We ran r2SCAN+rVV10 on PbV2O5 (Pmmn) and found that its maximum atomic magnetic moment μ_max is 0.70 μB, its magnetization is 0.00 T and its FM stabilisation energy against the most favourable competing order is -11 meV per magnetic atom.
We ran GGA-PBE on Rb3GdI6 (P21/c) and found that its maximum atomic magnetic moment μ_max is 6.91 μB, its magnetization is 0.16 T and its FM stabilisation energy against the most favourable competing order is 0.0 meV per magnetic atom.
We ran r²SCAN on SnAgF₈ (C2/m, #12) and found that its maximum atomic magnetic moment μ_max is 0.44 μB, its magnetization is 0.00 T and its FM stabilisation energy against the most favourable competing order is -4.3 meV per magnetic atom.
We ran GGA-PBE on Fe₂AgAsO₆ (C2, #5) and found that its maximum atomic magnetic moment μ_max is 3.27 μB, its magnetization is 0.00 T and its FM stabilisation energy against the most favourable competing order is -476 meV per magnetic atom.
We ran r2SCAN+U+rVV10 on CrMgK₂Cl₆ (I4/mmm, #139) and found that its maximum atomic magnetic moment μ_max is 3.44 μB, its magnetization is 0.19 T and its FM stabilisation energy against the most favourable competing order is 1.3 meV per magnetic atom.
When MnCdO₂ (I4̄2d, #122) is calculated with r2SCAN+U, the maximum atomic magnetic moment μ_max is 4.02 μB, the magnetization is 0.00 T and the FM stabilisation energy against the most favourable competing order is -61 meV per magnetic atom.
When ZnZr₆N (R3̄, #148) is calculated with r²SCAN (remark: the magnetic order is undecided), the maximum atomic magnetic moment μ_max is 0.07 μB, the magnetization is 0.09 T, the absolute spin polarisation at the Fermi level is 9 % and the FM stabilisation energy against the most favourable competing order is 3 meV per magnetic atom.
We ran r2SCAN+rVV10 on TiO (Pm3̄m, #221) and found that its maximum atomic magnetic moment μ_max is 0.22 μB, its magnetization is 0.21 T, its absolute spin polarisation at the Fermi level is 15 % and its FM stabilisation energy against the most favourable competing order is 7 meV per magnetic atom.
We ran GGA-PBE on MnReCaB₆ (Imm2, #44) and found that its maximum atomic magnetic moment μ_max is 1.31 μB, its magnetization is 0.00 T, its absolute spin polarisation at the Fermi level is 0.0 % and its FM stabilisation energy against the most favourable competing order is -15 meV per magnetic atom.
When AlAuTi (P6₃/mmc, #194) is calculated with r²SCAN, the maximum atomic magnetic moment μ_max is 0.81 μB, the magnetization is 0.00 T, the absolute spin polarisation at the Fermi level is 0.0 % and the FM stabilisation energy against the most favourable competing order is -13 meV per magnetic atom.
When Ba2GeTcO6 (Cmmm) is calculated with r2SCAN+rVV10, the maximum atomic magnetic moment μ_max is 1.48 μB, the magnetization is 0.00 T and the FM stabilisation energy against the most favourable competing order is -296 meV per magnetic atom.
We ran GGA-PBE on ZnCo₃ (Pm3̄m, #221) and found that its maximum atomic magnetic moment μ_max is 1.64 μB, its magnetization is 1.20 T, its absolute spin polarisation at the Fermi level is 89 % and its FM stabilisation energy against the most favourable competing order is 88 meV per magnetic atom.
We ran r²SCAN on Pd₃Ni (Pnma, #62) and found that its maximum atomic magnetic moment μ_max is 1.19 μB, its magnetization is 0.40 T, its absolute spin polarisation at the Fermi level is 69 % and its FM stabilisation energy against the most favourable competing order is 24 meV per magnetic atom.
We ran r2SCAN+U on Li2PbMnF6 (R3) (remark: the magnetic order is undecided) and found that its maximum atomic magnetic moment μ_max is 4.27 μB, its magnetization is 0.00 T and its FM stabilisation energy against the most favourable competing order is 0.0 meV per magnetic atom.
We ran r²SCAN on CoRe₃ (P6₃/mmc, #194) and found that its maximum atomic magnetic moment μ_max is 0.83 μB, its magnetization is 0.15 T, its absolute spin polarisation at the Fermi level is 42 % and its FM stabilisation energy against the most favourable competing order is 10.4 meV per magnetic atom.
When Pt₂NiCo₄Fe (P4/mmm, #123) is calculated with r²SCAN, the maximum atomic magnetic moment μ_max is 3.13 μB, the magnetization is 1.48 T, the absolute spin polarisation at the Fermi level is 67 % and the FM stabilisation energy against the most favourable competing order is 88 meV per magnetic atom.
When Mn₂BaS₂ (I4/mmm, #139) is calculated with GGA-PBE, the maximum atomic magnetic moment μ_max is 2.45 μB, the magnetization is 0.00 T, the absolute spin polarisation at the Fermi level is 0.0 % and the FM stabilisation energy against the most favourable competing order is -135 meV per magnetic atom.
In experiments on FeSr2O4 (I4/mmm), the ordered moment is 2.65 μB (for Fe, 1.8 K, neutron powder diffraction). When FeSr₂O₄ (I4/mmm, #139) is calculated with r²SCAN (remark: the magnetic order is undecided), the maximum atomic magnetic moment μ_max is 3.12 μB, the magnetization is 0.49 T, the absolute spin polarisation at the Fermi level is 36 % and the FM stabilisation energy against the most favourable competing order is 2 meV per magnetic atom.
When FeSbO₄ (I4₁md, #109) is calculated with PBE0, the maximum atomic magnetic moment μ_max is 4.04 μB, the magnetization is 0.00 T and the FM stabilisation energy against the most favourable competing order is -94 meV per magnetic atom.
When Ga₄Au₃IrGd₂ (P4mm, #99) is calculated with r²SCAN, the maximum atomic magnetic moment μ_max is 7.16 μB, the magnetization is 0.00 T, the absolute spin polarisation at the Fermi level is 0.0 % and the FM stabilisation energy against the most favourable competing order is -8 meV per magnetic atom.
When NiMnSr₂Si₂ (P4/nmm, #129) is calculated with r²SCAN, the maximum atomic magnetic moment μ_max is 3.78 μB, the magnetization is 0.00 T, the absolute spin polarisation at the Fermi level is 0.0 % and the FM stabilisation energy against the most favourable competing order is -286 meV per magnetic atom.
When SrEuC₂O₆ (P3m1, #156) is calculated with r2SCAN+rVV10 (remark: the magnetic order is undecided), the maximum atomic magnetic moment μ_max is 6.78 μB, the magnetization is 0.65 T and the FM stabilisation energy against the most favourable competing order is 0.0 meV per magnetic atom.
When MgEuF₄ (Cmc2₁, #36) is calculated with r2SCAN+rVV10 (remark: the magnetic order is undecided), the maximum atomic magnetic moment μ_max is 6.77 μB, the magnetization is 1.04 T and the FM stabilisation energy against the most favourable competing order is 0.0 meV per magnetic atom.
When InTh (Cmcm, #63) is calculated with r²SCAN (remark: the magnetic order is undecided), the maximum atomic magnetic moment μ_max is 0.12 μB, the magnetization is 0.06 T, the absolute spin polarisation at the Fermi level is 32 % and the FM stabilisation energy against the most favourable competing order is 3 meV per magnetic atom.
When FeNaO₃ (Pm3̄m, #221) is calculated with r2SCAN+U, the maximum atomic magnetic moment μ_max is 3.11 μB, the magnetization is 0.98 T, the absolute spin polarisation at the Fermi level is 50 % and the FM stabilisation energy against the most favourable competing order is 178 meV per magnetic atom.
Experiment gives CoCl2 (R-3m) an ordered moment of 3.1 μB (rhombohedral, for Co, neutron diffraction). When CdCl2-type CoCl₂ is calculated with r2SCAN+U (remark: the magnetic order is undecided), the maximum atomic magnetic moment μ_max is 2.68 μB, the magnetization is 0.00 T and the FM stabilisation energy against the most favourable competing order is 0.0 meV per magnetic atom.
When Mn₂F₅ (P1̄, #2) is calculated with GGA-PBE, the maximum atomic magnetic moment μ_max is 3.83 μB, the magnetization is 0.00 T and the FM stabilisation energy against the most favourable competing order is -16 meV per magnetic atom.
We ran r²SCAN on Cu₃Ni₃Mn₄Si₂ (Amm2, #38) and found that its maximum atomic magnetic moment μ_max is 3.93 μB, its magnetization is 0.00 T, its absolute spin polarisation at the Fermi level is 0.0 % and its FM stabilisation energy against the most favourable competing order is -127 meV per magnetic atom.
When Cs2MnPF (P4/nmm) is calculated with r²SCAN, the maximum atomic magnetic moment μ_max is 3.90 μB, the magnetization is 0.00 T and the FM stabilisation energy against the most favourable competing order is -431 meV per magnetic atom.
When MgCuLiF₆ (P3̄1c, #163) is calculated with r²SCAN, the maximum atomic magnetic moment μ_max is 1.25 μB, the magnetization is 0.00 T and the FM stabilisation energy against the most favourable competing order is -6.2 meV per magnetic atom.
Experiment gives Fe4Cu3LaO12 (Im-3) an ordered moment of 4.03 μB (for Fe, 50 K, neutron powder diffraction). We ran HSE on Fe₄Cu₃LaO₁₂ (C2/m, #12) and found that its maximum atomic magnetic moment μ_max is 3.70 μB and its magnetization is 0.00 T.
We ran r²SCAN on MnEuSbH (P4/nmm, #129) and found that its maximum atomic magnetic moment μ_max is 6.64 μB, its magnetization is 0.00 T, its absolute spin polarisation at the Fermi level is 0.0 % and its FM stabilisation energy against the most favourable competing order is -129 meV per magnetic atom.